| Formula | Space group | Theory | R2SCAN gap without the coupling [eV] | experiment |
|---|---|---|---|---|
| AsLaOZn | R-3m | r2SCAN meta-GGA | 1.25 | AsLaOZn (phase not stated): band gap 1.5 eV (approximate) |
| Cl7Nb3Te | P-3m1 | r2SCAN meta-GGA | 0.89 | - |
| K5Cl4F | I4/mmm | r2SCAN meta-GGA | 5.56 | - |
| SeSi | Imma | r2SCAN meta-GGA | 0.24 | - |
| S8Sb3TiTl3 | R-3m | r2SCAN meta-GGA | 0.46 | - |
| delafossite CuScO2 | R-3m | r2SCAN meta-GGA | 2.47 | optical gap 3.88 eV (3-layer polytype, powder, UV-vis absorption spectra) |
| PdS2SeSi | C2/m | r2SCAN meta-GGA | 1.28 | - |
| C10H10CoI | Cmcm | r2SCAN meta-GGA | 1.80 | - |
| O9P2Sr2Ti | Cc | r2SCAN meta-GGA | 3.28 | - |
| half-Heusler CoSbZr | - | r2SCAN meta-GGA | 1.22 | - |
| HgK2O8S2 | R-3m | r2SCAN meta-GGA | 2.11 | - |
| C8H8Cl2CuNO2 | P-1 | r2SCAN meta-GGA | 1.70 | - |
| C3H3KN10O2 | P-1 | r2SCAN meta-GGA | 3.16 | - |
| CdCl8Cs3Na3 | R-3m | r2SCAN meta-GGA | 4.66 | - |
| SiO2 | I-42d | r2SCAN meta-GGA | 6.55 | SiO2 (phase not stated): band gap 9.0 eV (indirect) |
| MgS4Zn3 | Pm | r2SCAN meta-GGA | 2.94 | Zn0.75Mg0.25S (alloy, P63mc): band gap 3.95 eV (film, 300 K, optical transmission) |